Simulation summary

CaY2Te4 (P2/m) / r²SCAN+rVV10 / constant-volume specific heat capacity at 298 K 0.233 kJ/(kg K)
Ga3Al2AsSb4 (Imm2) / PET-OMat-S (machine-learned potential) / lowest optical phonon frequency at Γ (imaginary shown as negative) 45.13 cm^-1
TiTaNb3 (C2/m) / r²SCAN / Fermi-level DOS including spin-orbit effects 1.41 per eV per atom / atomisation energy per atom including spin-orbit effects 6.23 eV atom⁻¹
amorphous La73Hf27 oxynitride with 6% N / r²SCAN+rVV10 (remark: a learned potential made the glass) / mass density (ρ) 7.01 g/cm^3
AgZn4Al (C2/c) / r²SCAN / K0 70 GPa
TiV2Ir (P42/mmc) / LAK / density of states N(E) averaged over approximately EF ± 0.2 eV 0.792 states/eV per atom
MgCoP (P4/nmm) / r²SCAN / elastic stiffness constant C11 215 GPa / elastic stiffness constant C12 53.1 GPa / elastic stiffness constant C13 74.8 GPa / elastic stiffness constant C33 213 GPa / elastic stiffness constant C44 75.1 GPa / elastic stiffness constant C66 75.6 GPa
amorphous Si4N2O5, Ti atom occupying a Si site (Ti_Si) / HSE (remark: this method failed its lab check in oxides; a learned potential made the glass; HSE06 spreads holes too much in silica; the carrier often lies away from the defect) / SD of the (+1/0) level above EV over sites 0.19 eV
CsBeF3 (Pnma) / GW (G0W0@r²SCAN) / calculated minimum direct band gap 11.55 eV / Z_VBM 0.82 / Z factor at the conduction band edge 0.90 / calculated Eg (with SOC) 11.51 eV / calculated direct band gap with SOC 11.55 eV
Y6C2N (C2/m), neutral C on the N site (C_N), 36-atom cell, from the pure elements / GGA-PBEsol / formation energy 2.6 eV
LiNdSb2(103) slab (P4/nmm) / r²SCAN / WF 4.0 eV
Sc2IrPt (Fm-3m) / r²SCAN / orbital-resolved DOS at EF for Sc 3d (eV⁻¹ per Sc atom) 0.33 / orbital-resolved DOS at EF for Ir 5d (eV⁻¹ per Ir atom) 0.47 / orbital-resolved DOS at EF for Pt 5d (eV⁻¹ per Pt atom) 0.32
Mg2CoCr3S8 (R-3m), at 600 K / r²SCAN / lattice thermal conductivity along the a axis within a single 100 nm grain 5.4 W/(m K) / intragrain lattice thermal conductivity along b for a grain size of 100 nm 5.4 W/(m K) / phonon thermal conductivity in the c direction inside one 100 nm grain 5.6 W/(m K)
AcScIrO6 (P312) / r²SCAN / EFG tensor eigenvalue Vzz for O 7.56 ×10²¹ V/m² / O-site field-gradient asymmetry parameter 0.23 / magnitude of CQ(O) 4.68 MHz / highest ν_NQR(O) 1.39 MHz
Fe3ZnAl4 (P4/mmm) / r²SCAN / EFG tensor eigenvalue Vzz for Zn 3.43 ×10²¹ V/m² / Zn-site field-gradient asymmetry parameter 0.00 / magnitude of CQ(Zn) 10.1 MHz / highest ν_NQR(Zn) 3.04 MHz / EFG tensor eigenvalue Vzz for Al 0.64 ×10²¹ V/m² / Al-site field-gradient asymmetry parameter 0.79
LaCu4Zn8 (I4/mmm) / r²SCAN / optical absorption per unit volume of a small spherical particle in water between 400 and 700 nm 16 μm²/μm³ / optical absorption per unit volume of a small spherical particle in water between 700 and 1350 nm 4.1 μm²/μm³
PtSn(10-11) on a TiC(100) substrate / r²SCAN+rVV10 / interface separation energy 2.46 J/m² / shortest distance across the interface 2.13 angstrom / work function of PtSn minus that of TiC -0.155 eV
tetragonal GeP / r²SCAN / atomic volume 18 Å^3/atom; vs measured: GeP (C2/m): volume = 20.75 Å³/atom (90 K, diffraction)
Li3SbO4 (P2/c) / r²SCAN / average on-site IFC (Li) 56 N/m / average on-site IFC (Sb) 634 N/m / average on-site IFC (O) 212 N/m
MoFe4Pt (F-43m) / r²SCAN + SOC / orbital moment per Fe atom (M ∥ a) 0.046 μB / orbital moment per Pt atom (M ∥ a) 0.045 μB
Y6GeTe3Se2(010) slab (C2/m), 12.4 Å film / WC / calculated energy gap 0.0 eV
Fe5Ir4 (I4/mmm) / r²SCAN / ρλ along the worst axis 19.0 ×10⁻¹⁶ Ω m²
AgNiPS4 (P-1) / r²SCAN+rVV10 / magnetic moment 0.0 μB per atom
Mg5RhIn2 (I4/mmm) / r²SCAN / bare plasma frequency ωpl 6.27 eV / rms electron group velocity at EF 9.62 ×10⁵ m/s / ρ0 × λ 12.6 ×10⁻¹⁶ Ω m² / smallest intraband plasma frequency 6.08 eV / plasma frequency along the direction where it is highest 6.37 eV / best-axis ρλ 12.6 ×10⁻¹⁶ Ω m²
LaCuSnS3 (P2_1/m) / r²SCAN + SOC / spin-splitting energy ΔE (VB) 0.00 meV / VB spin-splitting coefficient α 0.00 eV Å / conduction-band spin splitting 0.00 meV / conduction band spin splitting parameter αc 0.00 eV Å
Cs4ZnP2 (R-3m) / r²SCAN+rVV10 shifted to the HSE06 gap / calculated onset energy in excess of the band gap Eg 0.63 eV / absorption threshold for vertical transitions at α = 10 μm⁻¹ 2.49 eV / α_direct at λ = 589 nm 0.090 per μm / ideal solar cell efficiency for a 0.5 μm thick absorber with direct absorption only 12.3 %
C13H10BF2N3 (Cc) / r²SCAN+rVV10 / atomic volume 9 Å^3/atom
ScCoZn (Imma) / r²SCAN / lowest optical phonon frequency at Γ (imaginary shown as negative) 76.19 cm^-1
FeB-type TiSi, on the r2SCAN structure / RPA (remark: from hcp Ti) / formation enthalpy -0.7 eV atom⁻¹; vs measured: formation enthalpy = -143 kJ/mol (mass spectrometry)
Ga4As3P (P-43m), missing Ga atom (v_Ga) / r²SCAN with HSE06 band edges / transition level ε(−2/−3) measured from the VBM 0.80 eV / transition level ε(−2/−3) measured down from the CBM 0.87 eV
La6Co2Ir (P-31m) / r²SCAN+rVV10 (remark: metallic, and in good metals electrons carry most of the heat) / bulk-to-shear modulus ratio 2.93 / longitudinal sound velocity 2.24 km/s / transverse acoustic velocity 1.08 km/s / average speed of sound 1.22 km/s / Debye temperature 115 K / κph,min 0.24 W/(m K)
K2FePu3O12 (C2/m) / r²SCAN+U / hull distance 83 meV per atom / calculated density 6.23 g/cm^3